Simulation summary

Calculations on TaMnCoIr (Pmmm) with r²SCAN yield a ρλ product along the least favorable axis of 18.9 ×10⁻¹⁶ Ω m² and a spin polarization of the current of 54 %.
Calculations on LaMg9Pd3 (C2/m) with r²SCAN yield a heat of formation of -0.39 eV atom⁻¹.
With r²SCAN, we obtain for the Te 3d level in CsAg5Te3 (P42/mnm) (reference: NiTe2, in space group 164) a core-level-to-VBM binding energy difference of 572.59 eV, a BE shift of -0.03 eV, an initial-state core-level shift of -0.72 eV and a core-hole screening contribution to the binding energy shift of 0.69 eV.
Experiment gives Kr (solid, Fm-3m) at ambient pressure an electron mass of 0.5 m_e (from Wannier series of methyl iodide impurity, impurity absorption spectra). With MS2, we obtain for Kr (P63/mmc) (pressure: 1 GPa) an electron effective mass m* of 0.46 m₀.
Calculations on Bi2NiO6 (P42/mnm) with r²SCAN yield a net magnetization of 0.00 μB per atom.
As measured, Mo3Ga (Pm-3n) has a volume of 15.06 Å³/atom (30 K, diffraction). Calculations on A15 Mo3Ga with SCAN yield a mean atomic volume of 14.9 Å3/atom.
With HSE06, we obtain for YGaO3 (R-3c) a calculated direct gap E_g^dir of 5.92 eV and a calculated E_g^SOC of 5.92 eV.
Calculations on TiTeSe (P3m1) with r2SCAN+rVV10 yield an interband part of Im ε(ω) at a photon energy of 0.5 eV of 3.8, an interband part of Im ε(ω) at a photon energy of 0.75 eV of 21, an interband part of Im ε(ω) at a photon energy of 1 eV of 27, an interband part of Im ε(ω) at a photon energy of 1.25 eV of 29, an interband part of Im ε(ω) at a photon energy of 1.5 eV of 13 and an interband part of Im ε(ω) at a photon energy of 2 eV of 7.8.
With rVV10, we obtain for WVS2Se2 (P-6m2) a wavenumber of the lowest-lying optical phonon at the Brillouin zone centre (negative if imaginary) of 22.68 1/cm.
With Boltzmann equation in PET-MAD, on a structure that the potential relaxed and DFT didn't, we obtain for Cs2Hf4Zr2O13 (C2/m) (temperature: 300) a directionally averaged lattice contribution to the thermal conductivity at 300 K (MLFF + BTE) of 3.70 W m⁻¹ K⁻¹, a MLIP-predicted mean relative line width of the phonon modes at 300 K from the Peierls-Boltzmann equation of 1.75 % and a wave-like tunneling fraction of κ_L at 300 K from the Boltzmann transport equation with a machine learning potential of 8.29 %.
Calculations on Ca2Ni7InP3 (I-4m2) with r²SCAN yield a bulk modulus K of 137 GPa.
With r2SCAN+rVV10 with HSE06 band edges, we obtain for H at an interstitial site in PtO2N2 (R-3m) a (0/1+) level relative to the valence band maximum of 2.17 eV, a (0/1+) level's depth below the conduction band minimum of 1.18 eV, a (1−/0) level relative to the valence band maximum of 2.43 eV and a (1−/0) level's depth below the conduction band minimum of 0.92 eV.
Calculations on Li2SnO3 (C2/m) with r2SCAN+rVV10 yield a heat of formation of -2.11 eV atom⁻¹.
Calculations on Pb2ZnPuO8 (C2/m) with r²SCAN yield a mean atomic volume of 14.0 Å3/atom.
With r²SCAN, we obtain for Rb2Se2O7 (C2/c) a heat of formation of -1.21 eV atom⁻¹.
With r²SCAN, we obtain for HfTa(AsO4)3 (R3c) (remark: has imaginary modes) a minimum phonon frequency (negative if imaginary) of -22 1/cm and an ω_max of 1068 1/cm.
Calculations on CdBi2 (C2/m) with r2SCAN+rVV10 yield a per-atom electron population of the occupied Cd(4d) states of 10, a DOS-weighted average of E − E_F over occupied Cd 4d states of -9.17 eV, a per-atom electron population of the occupied Bi(6s) states of 1.9, a DOS-weighted average of E − E_F over occupied Bi 6s states of -10.95 eV, a per-atom electron population of the occupied Bi(6p) states of 3.4 and a DOS-weighted average of E − E_F over occupied Bi 6p states of -2.68 eV.
As measured, ZnS (phase not stated) has an electronic permittivity of 5.13 (square of refractive index) and a refractive index of 2.3 (visible spectrum). As measured, ZnS (wurtzite, P63mc) has a size of the birefringence of 0.004 (single crystal, at 1400 nm). With r²SCAN, we obtain for wurtzite ZnS (P63mc) a wavenumber of the lowest-lying optical phonon at the Brillouin zone centre (negative if imaginary) of 71.91 1/cm, a mean high-frequency relative permittivity of 5.380, an orientationally averaged refractive index in the long-wavelength limit of 2.320 and a birefringence (n_e − n_o) of 0.024.
Calculations on CoNiCu3 (Imm2) (at 5 GPa) with OFR2 yield a net magnetization of 0.40 μB per atom.
Calculations on ordered CdSb0.25P0.75 (P21) with r2SCAN+rVV10 yield a modulus of rigidity (G) of 28 GPa and an elastic modulus of 73 GPa.
With r2SCAN+rVV10, we obtain for tantalum bismuth oxide glass (Ta0.59Bi0.41O2.09) (remark: a learned potential made the glass) a glass-limit thermal conductivity at 300 K from Cahill's formula of 0.61 W m⁻¹ K⁻¹, a high-temperature k_min from the Cahill model of 0.63 W m⁻¹ K⁻¹, a v_L of 3.32 km s⁻¹ and a transverse speed of sound of 1.78 km s⁻¹.
Calculations on Ca2MgAs2 (Cmc21) (temp. 600 K) with r2SCAN+rVV10 yield a frequency at 50% cumulative lattice thermal conductivity for 100 nm grains of 63 1/cm and a frequency at 90% cumulative lattice thermal conductivity for 100 nm grains of 135 1/cm.
Calculations on orthoferrite EuFeO3 (Pnma) with r2SCAN+U yield a density of states effective mass for electrons of 8.6 m₀, an effective density of states for electrons at T = 300 K of 6.4e+20 cm^-3, an energy distance to the next-lowest conduction band with the same spin orientation of 0.00 eV, a spin splitting between the conduction band edges of 2.51 eV, a hole eff. mass of 2.0 m₀ and a DOS effective mass m*_DOS (holes) of 1.5 m₀.
With r2SCAN+SOC, we obtain for Li4PbO4 (Cmcm) a VB spin splitting of 0.00 meV, a valence-band spin-splitting strength α_v of 0.00 eV Å, a spin-splitting energy ΔE (CB) of 0.00 meV and a conduction-band spin-splitting constant α of 0.00 eV Å.